Calculated properties

With HSE06 hybrid DFT, we obtain for ScCrO3 (space group Pnma) a theoretical band gap of 4.3 eV.
With r2SCAN meta-GGA, we obtain for CaCu5-type LaCu5 (space group P6/mmm) a formation energy per atom of -0.1 eV atom⁻¹. Experiment gives it a formation enthalpy of -75.7 kJ/mol (298 K).
Calculations on KNaTl2Se4 (space group I422) with r²SCAN+rVV10 yield a formation energy per atom of -0.7 eV atom⁻¹.
Calculations on Lu2CTe (space group R-3m) with DFT (PBEsol) yield a volume per atom of 20 Å³ per atom.
With r²SCAN+rVV10, we obtain for HCl (space group P63/mcm) a formation energy per atom of -0.6 eV atom⁻¹.
With DFT (PBEsol), we obtain for D022 TaAl3 a lattice parameter along the a axis of 3.830 Å, a c lattice constant of 8.505 Å, a calculated density of 6.971 g/cm³ and a mean nearest-neighbour distance of 2.708 Å. In experiments on it, a = 3.851, c = 8.558 Å (D0_22) and the density is 6.92 g/cm³ (X-ray density).
With r²SCAN, we obtain for 10^18.95 cm⁻³ Be-doped BP from growth at 1100 °C and anion share 0.15 (remark: in holes, at the solubility limit) a log₁₀ of the upper limit on doping in cm⁻³ of 19.44.
Calculations on the (100) surface of Cs2CuHS2 (space group P21/m) with r²SCAN+rVV10 yield a surface energy of 0.3 J m-2.
Calculations on ordered Mg0.6Zn0.4O (010) (space group Immm) (4.3 Å thick) with r2SCAN meta-GGA yield a surface ionisation energy of 5.3 eV.
Calculations on MnCrO3 (space group P-1) with r2SCAN meta-GGA yield a theoretical minimum vertical gap between the valence and conduction bands of 1.20 eV.
Calculations on InAlS3 (space group Cc) with the Wannier-Mott model (on r²SCAN's masses and permittivity) yield an a_exc (Wannier-Mott) of 13.1 Å and a Wannier-Mott exciton binding energy of 0.104 eV.
Calculations on NaZrMnH6 (space group F-43m) with DD-r²SCANH with spin-orbit coupling yield a theoretical band gap of 2.6 eV.
Calculations on MgCuSb (space group F-43m) with r²SCAN+rVV10 yield a lowest Γ-point optical vibrational wavenumber of 88 cm^-1 and a highest zone-centre vibrational frequency including the LO shift of 272 cm^-1.
Calculations on HgMgBi (space group P4/nmm) with DFT (PBEsol) yield a lowest zone-centre optic mode frequency (negative when imaginary) of 29.02 cm^-1.
Calculations on AuAg2Sn (space group P-6m2) with r2SCAN meta-GGA yield a formation energy per atom of 0.1 eV atom⁻¹.
Calculations on CaSn2F6 (space group P-1) with HSE06 hybrid DFT yield a theoretical band gap of 4.3 eV.
With r²SCAN+rVV10, we obtain for NaBiMo2O8 (space group I-4) a volume per atom of 13 Å³ per atom.
Calculations on orthorhombic perovskite SrHfO3 (space group Pnma) with PBE0@PBE yield a theoretical band gap of 6.8 eV. Experiment gives SrHfO3 (Pnma) a band gap of 6.1 eV (film, spectroscopic ellipsometry).
Calculations on ScMgIn4 (space group P4/mmm) (wavelength: 300, thickness: 10) with DFT (PBE) yield a chroma √(a*² + b*²) of 3, a flat-surface solar absorptance of 25 %, a daylight transmittance at a film thickness of 10 nm of 18 %, a spectral width of the hyperbolic region of 0.00 eV and a polarization contrast in reflectance at 300 nm of 4 points.
Calculations on a sheet of PbO (space group Pmn2_1) (2 ML) with rev-vdW-DF2 yield a cleavage energy of 0.3 J m-2.
Calculations on Al2NP (space group P-4m2) with DFT (PBEsol) yield a calculated density of 2.783 g/cm³, a mean nearest-neighbour distance of 2.058 Å, a lattice parameter along the a axis of 3.476 Å, a c lattice constant of 4.885 Å and an avg. NN distance at the Al site (4 neighbors) of 2.136 Å.
Calculations on Ge2Si (space group I4_1/amd) ((001) in-plane biaxial strain of +3%, no out-of-plane cell relaxation) with LAK yield a ΔE vs. the undeformed cell of 21.71 meV per atom and a mean in-plane stress σ∥ (positive = tensile) of 4.754 GPa.
Calculations on CdCl2 (space group R-3m) (+2.4% biaxial strain in the (0001) plane) with PBE+D3(BJ) yield a lowest zone-centre optic mode frequency (negative when imaginary) of 125.8 cm^-1, a Tr(κL)/3 at 300 K of 1.733 W/(m·K), a phonon thermal conductivity perpendicular to the c-axis at 300 K of 2.235 W/(m·K), a κL along the c axis at 300 K of 0.730 W/(m·K) and an average lattice thermal conductivity of the isotopically pure crystal at 300 K of 1.741 W/(m·K).
With r²SCAN+rVV10, we obtain for EuHgSn (space group P63mc) a bulk modulus of 52 GPa.